Simulation summary

formula	space group	method	result	observed
orthorhombic Cu$_{2}$O$_{3}$	Fdd2	r²SCAN	effective hole mass along the crystallographic c axis 6.5 mₑ; hole eff. mass (a direction) 9.6 mₑ; hole effective mass along the b axis 14 mₑ	-
triclinic Cs$_{2}$Cu$_{3}$NiF$_{10}$	P$\bar{1}$	r2SCAN+U	hole effective mass at 20° from [110] 2.9 mₑ; effective mass of holes at 17° to the b-axis 14 mₑ	-
BaSrMgSe3	Pnma	r2SCAN+rVV10	effective hole mass along the crystallographic c axis 0.73 mₑ; hole eff. mass (a direction) 1.3 mₑ; hole effective mass along the b axis 6.3 mₑ	-
trigonal Rb$_{3}$Na(TeO$_{3}$)$_{2}$	P$\bar{3}$m1	r²SCAN	hole effective mass in the ab plane 19 mₑ; effective hole mass along the crystallographic c axis 14 mₑ	-
rhombohedral GaTe	R$\bar{3}$m	r2SCAN+rVV10	hole effective mass in the ab plane 0.80 mₑ; effective hole mass along the crystallographic c axis 0.11 mₑ	GaTe (C2/m): hole mass 0.6 m_e (single crystal, density-of-states mass from a fit to Hall data); GaTe (monoclinic, C2/m): hole mass 1.34 m_e
triclinic C$_{15}$H$_{12}$N$_{2}$O$_{4}$	P$\bar{1}$	r2SCAN+rVV10	hole effective mass at 19° from [110] 14 mₑ; hole effective mass at 18° from [1$\bar{1}$1] 34 mₑ	-
orthorhombic Ba$_{2}$Ag$_{8}$S$_{7}$	Pmn2$_{1}$	r²SCAN	effective hole mass along the crystallographic c axis 0.51 mₑ; hole effective mass along the b axis 1.2 mₑ; hole eff. mass (a direction) 9.1 mₑ	-
monoclinic BaHf$_{2}$O$_{5}$	C2/m	r²SCAN	hole effective mass along the b axis 3.2 mₑ; effective hole mass along the crystallographic c axis 3.3 mₑ	-
rhombohedral Na$_{2}$NpI$_{6}$	R$\bar{3}$	r2SCAN+rVV10	hole effective mass in the ab plane 11 mₑ; effective hole mass along the crystallographic c axis 4.2 mₑ	-
Ba2CrTaSe6	C2/m	r2SCAN+rVV10	hole effective mass along the b axis 0.27 mₑ; hole effective mass at 3° from [10$\bar{1}$] 1.0 mₑ; hole effective mass along [101] 3.0 mₑ	-
Ra3ZnGe2O8	P-3m1	r²SCAN	hole effective mass in the ab plane 7.1 mₑ; effective hole mass along the crystallographic c axis 2.2 mₑ	-
triclinic C$_{6}$H$_{7}$NO$_{6}$S$_{2}$	P$\bar{1}$	r2SCAN+rVV10	hole effective mass at 8° from [111] 7.2 mₑ; hole effective mass at 5° from [10$\bar{1}$] 29 mₑ	-
hexagonal RbSr(CO$_{3}$)F	P$\bar{6}$m2	r²SCAN	hole effective mass in the ab plane 1.5 mₑ	-
Fe(TeO3)F	P21/c	r2SCAN+U	effective mass of holes at 12° to the c-axis 3.6 mₑ; hole effective mass along the b axis 4.5 mₑ; m$_{h}$* (12° from a*) 7.4 mₑ	-
monoclinic Li$_{3}$MnCl$_{6}$	P2$_{1}$/c	r2SCAN+U	hole mass 8° off the ab-plane normal 2.7 mₑ; hole effective mass along the b axis 38 mₑ	-
orthorhombic Sc$_{2}$ZrF$_{11}$	Ibam	r²SCAN	hole eff. mass (a direction) 3.8 mₑ; effective hole mass along the crystallographic c axis 4.3 mₑ; hole effective mass along the b axis 5.1 mₑ	-